compound  space group  case  functional  remark  result  experiment
tetragonal MnNiS2  P-4m2, No. 115  -  rev-vdW-DF2  -  reflectivity R(λ = 589 nm) 42.20 %; RI at 589 nm 2.812; imaginary refractive index (589 nm) 2.220; RI at 193 nm 1.546; imaginary refractive index (193 nm) 1.613  -
(110) orthorhombic CMn2 surface  Pnnm, No. 58  -  DFT-PBEsol  -  surface energy σ 2.5 J/m^2  -
Ba2MnO3F  P4/nmm  -  r²SCAN+U  -  Ba-projected mean phonon frequency 110 cm⁻¹; Mn-projected mean phonon frequency 262 cm⁻¹; O-projected mean phonon frequency 322 cm⁻¹; F-projected mean phonon frequency 174 cm⁻¹  -
monoclinic Ag2CdS3SeSn  Cm, No. 8  neodymium replacing cadmium  r²SCAN+rVV10 with HSE06 band edges  4f levels left out  (0/+) level relative to the valence band maximum 1.11 eV; (0/+) level's depth below the conduction band minimum 0.02 eV  -
Hf3Zr3MnSb2  P-62m  -  DFT (r2SCAN)  -  G 64.9 GPa; Young's modulus of elasticity 164 GPa; Poisson ratio 0.26; ρ_calc 9.55 g/cm³; B 112 GPa; A^U 0.41  -
sodalite-type Mg4N12P6S  -  silicon replacing nitrogen, in the growth that favours it most  r²SCAN with HSE06 band edges  -  formation energy at the VBM for charge state +2 1.60 eV; formation energy at the VBM for charge state +1 2.85 eV; formation energy at the VBM for charge state 0 6.11 eV; formation energy at the VBM for charge state -1 10.18 eV  -
triclinic CuNb2OS5  P1, No. 1  +1.5% uniaxial strain along [010]  PET-OMAD-S (machine-learned potential)  -  E_strain 0.723 meV atom⁻¹; longitudinal stress in uniaxial tension (+) or compression (−) 0.764 GPa  -
hexagonal PbPd2  P63/mmc, No. 194  -  PET-MAD-S 1.6 (machine-learned potential)  -  compression modulus 112 GPa  -
TlIr(PO4)2  C2/m  -  r²SCAN shifted to the HSE06 gap  -  n∞ 2.50; electronic dielectric constant 6.24; RI at 589 nm 1.77; birefringence in the long-wavelength limit 0.416; birefringence Δn at 589 nm 1.549; photon energy hν at the 1 per micron onset of direct absorption 1.27 eV  -
tetragonal Au2LaMgZn  I-4m2, No. 119  -  DFT (r2SCAN)  -  g(EF) 0.58 per eV per atom  -
triclinic AgBiCuO4  P-1, No. 2  -  DFT-PBEsol  -  calculated energy band gap 0.0 eV  -
triclinic Mn3NbNi2O24P6  P1, No. 1  -  r²SCAN+U  -  net magnetization 0.11 T  -
tetragonal Ag5CuF8  I-4, No. 82  -  r²SCAN+U  -  distance to the convex hull 15 meV atom⁻¹; ρ_calc 6.86 g/cm³  -
monoclinic CuGeP3Si  Cm, No. 8  -  HSE06 with spin–orbit coupling  -  S (undoped, τ ∝ 1/DOS, 300 K) -272 μV/K; S (undoped, τ ∝ 1/DOS, 600 K) -65 μV/K; S (undoped, τ ∝ 1/DOS, 900 K) -3 μV/K  -
Ca2Pt7AlAs3  I-4m2  -  DFT (r2SCAN)  -  compression modulus 146 GPa  -
monoclinic BaI5NbO16  Cc, No. 9  -  DFT (r2SCAN)  -  compression modulus 32 GPa  -
tetragonal As2NiY  P4/nmm, No. 129  -  DFT (r2SCAN)  -  product of resistivity and electron mean free path along the least favourable axis 29.7 ×10⁻¹⁶ Ω m²  -
gamma-Si3N4  Fd-3m  -  AM05  -  longitudinal sound speed 12.7 km s⁻¹; transverse elastic wave velocity 7.96 km s⁻¹; Debye temperature θD 1278 K  longitudinal speed of sound 12.55 km/s (cubic spinel (gamma), ceramic, Brillouin scattering), transverse speed of sound 7.84 km/s (cubic spinel (gamma), ceramic, Brillouin scattering); Si3N4 (amorphous): Debye temperature 985 K
triclinic B4Bi4O14  P-1, No. 2  -  hybrid DFT (HSE06)  -  calculated direct band gap 1.86 eV; calculated E_gap with SO coupling 1.64 eV  -
monoclinic K3S6TmY2  C2/m, No. 12  -  r²SCAN+rVV10  -  V/N 25 Å3/atom  -
triclinic C11H12Cl2  P-1, No. 2  -  r²SCAN+rVV10 shifted to the HSE06 gap  -  refractive index at 589 nm at 40° to the c axis 1.63; refractive index at 589 nm in a direction 42° from the a axis 1.81; index of refraction at 589 nm along a principal axis tilted 34° from b 1.85  -
hexagonal AlMg14Sb  P-6m2, No. 187  -  DFT (r2SCAN)  -  g(EF) 0.34 per eV per atom  -
Ag3NbSe2S2  Cmm2  Se vacancy  r²SCAN+rVV10 with HSE06 band edges  further charges may be stable  no. of unpaired e⁻ (charge 0) 0.00; no. of unpaired e⁻ (charge -1) 1  -
rock salt magnesium selenide  Fm-3m, No. 225  +1.5% biaxial strain in the (110) plane  M06-HF  -  calculated energy band gap 7.2 eV  unstrained MgSe (zinc blende, F-43m): band gap 4.05 eV (300 K)
CuCoRhF6  P312  spins up-up-down  CAM-B3LYP  doubtful: the run may have ended in a false, metastable or unconverged electronic or spin state  calculated energy band gap 4.5 eV  -
orthorhombic CGeSi5Sn  Pmm2, No. 25  -  DFT-PBEsol  -  V/N 19 Å3/atom  -
Ni5Ga  Cmmm  -  DFT (r2SCAN)  -  volume dependence of the magnetic moment, ∂ln m/∂ln V 1.68; B 205 GPa  -
glassy Si0.66Ca0.34Ox  -  -  r²SCAN+rVV10  a learned potential made the glass  isochoric specific heat capacity from harmonic phonons at 100 K 0.288 J/g·K; isochoric specific heat capacity from harmonic phonons at 150 K 0.440 J/g·K; isochoric specific heat capacity from harmonic phonons at 200 K 0.559 J/g·K; isochoric specific heat capacity from harmonic phonons at 250 K 0.655 J/g·K; isochoric specific heat capacity from harmonic phonons at 300 K 0.733 J/g·K; isochoric specific heat capacity from harmonic phonons at 400 K 0.848 J/g·K  -
orthorhombic NiPd3V2  Pmm2, No. 25  -  DFT (r2SCAN)  -  G 77.8 GPa; Young's modulus of elasticity 204 GPa; Poisson ratio 0.31; ρ_calc 9.73 g/cm³; B 181 GPa; A^U 1.3  -
C10H8CdCl2N2  Pban  holes  r²SCAN with spin–orbit coupling  -  maximum power factor divided by relaxation time at 300 K 11 ×10¹⁰ W/(m K² s); maximum power factor divided by relaxation time at 600 K 15 ×10¹⁰ W/(m K² s); maximum power factor divided by relaxation time at 900 K 18 ×10¹⁰ W/(m K² s)  -
monoclinic F8In2MoRb  C2/m, No. 12  -  r²SCAN+U  -  net magnetization 0.17 T  -
hexagonal B8Ca23HgO24Sb8  P-6m2, No. 187  -  r²SCANh  -  calculated E_gap with SO coupling 1.62 eV; ρ_calc 3.66 g/cm³; signed distance to the hull of all other phases (positive above) 36 meV atom⁻¹  -